Computed values

Crystal	Symmetry	Case	Theory	Calculated bandgap energy [eV]	experiment
Y₃LaCa₄Se₈	R-3m	-	HSE	0.0	-
NbKH₂Cl₈	P-1	-	r2SCAN+rVV10	2.6	-
MgLi₂GeO₄	Pmn2₁	-	HSE	5.8	band gap 5.47 eV (orthorhombic Pmn2_1, powder, 300 K, diffuse reflectance spectroscopy)
BaCm2F8	C2/m	-	HSE	7.2	-
NaCoBa₂N	P4/mmm	-	HSE	0.0	-
arsenopyrite-type FeAsTe	-	-3% uniaxial strain along [010]	HISS	1.8	-
TiV2MoO6	R3	-	HSE	1.6	-
fluorite CdF₂	Fm-3m	-	r2SCAN+rVV10	3.7	band gap 8.0 eV (approximate)
Ce₂RbCl₆	C2/c	-	r2SCAN+U	0.2	-
Ni₂ZrP₂	I4/mmm	-	SCAN	0.0	-
NaOsOCl4	C2/m	sheet, 2 layers	HSE06+D3(BJ)	0.0	-
GaPtBaGe₂	I4mm	-	r2SCAN+SOC	0.0	-
Pt₄Ca₂Ge₃Si	P-4m2	-	r²SCAN	0.0	-
SnRhZrLi	F-43m	-	DFT-LDA	1.3	-
InLi₂SbS₄	P2/m	-	HSE	1.3	-
In2Si2O7	C2/m	+2% uniaxial strain along [001]	vdW-DF-cx	2.6	-
antiperovskite Mg₃NAs	-	at 2.5 GPa	PBEsol0	3.0	-
TeO₃	R-3c	-	DFT-LDA	1.4	band gap 3.25 eV (VF3-type rhombohedral (phase I, beta-TeO3), powder)
Mg5PtV12O36	P-1	-	HSE	2.4	-
C₁₆H₁₇N₅O₂	Cc	-	HSE	3.7	-
PdNaPSe₄	I4/mcm	-	HSE	1.7	-
Pb5SnSe6	C2/m	-	HSE	0.5	-
AgMgAcSb₂	P3m1	-	HSE	0.8	-
GaCu₂LaCa₂O₇	P1	-	HSE	2.4	-